Simulation summary

SnInAu [P4mm, #99], at p = 4 GPa by SCAN (remark: doubtful: the k-mesh, or the interpolation on it, may be too coarse) → density of states within about 0.2 eV of the Fermi level 0.451 states/eV per atom
Nb5Mo3 [P4/mmm] by DFT (PBEsol) (remark: doubtful: the k-mesh, or the interpolation on it, may be too coarse) → density of states within about 0.2 eV of the Fermi level 0.782 states/eV per atom
Fe2BaSb2 [I4/mmm, #139] by r2SCAN meta-GGA (remark: not the ground state; doubtful: it relaxed to a cell whose proportions differ from the given one's by over 8%) → density of states within about 0.2 eV of the Fermi level 0.579 states/eV per atom, spin polarisation near the Fermi level -17.88 %, largest spin moment on one atom 3.083 μB
TiSrSb [I4/mmm, #139] by DFT (PBEsol) → density of states within about 0.2 eV of the Fermi level 1.068 states/eV per atom
Sn2NiCu4Ag [Pm, #6], (010) biaxial strain, ε = -1% by r2SCAN meta-GGA → density of states within about 0.2 eV of the Fermi level 0.359 states/eV per atom, energy relative to the unstrained cell 1.854 meV/atom, mean in-plane stress, positive in tension -1.706 GPa
CuAl2Co2 [R3m, #160] by r2SCAN meta-GGA → density of states within about 0.2 eV of the Fermi level 0.427 states/eV per atom, spin polarisation near the Fermi level -24.00 %, largest spin moment on one atom 1.585 μB
L11-ordered CuAu by r2SCAN meta-GGA → density of states within about 0.2 eV of the Fermi level 0.293 states/eV per atom, mean Fermi velocity 11.74 10⁵ m/s
Cu2RhMg3 (110) surface [P4/mmm, #123], film thickness 8.9 Å by r2SCAN+SOC (remark: doubtful) → density of states within about 0.2 eV of the Fermi level 0.606 states/eV per atom
CuUPO [P4/nmm, #129] by PBEsol+SOC → density of states within about 0.2 eV of the Fermi level 1.076 states/eV per atom, largest spin moment on one atom 1.464 μB, largest orbital moment on one atom, in size 1.709 μB [experimental value: ordered moment 2.42 μB (for U, 2 K, neutron powder diffraction)]
In2Rh [Cmc2_1, #36] by r2SCAN meta-GGA → density of states within about 0.2 eV of the Fermi level 0.403 states/eV per atom
IrRu [Pmma, #51] by DFT-LDA → density of states within about 0.2 eV of the Fermi level 0.874 states/eV per atom, mean Fermi velocity 5.242 10⁵ m/s
tantalum digermanide [I4/mmm, #139] by optB88-vdW → density of states within about 0.2 eV of the Fermi level 0.302 states/eV per atom, mean Fermi velocity 7.534 10⁵ m/s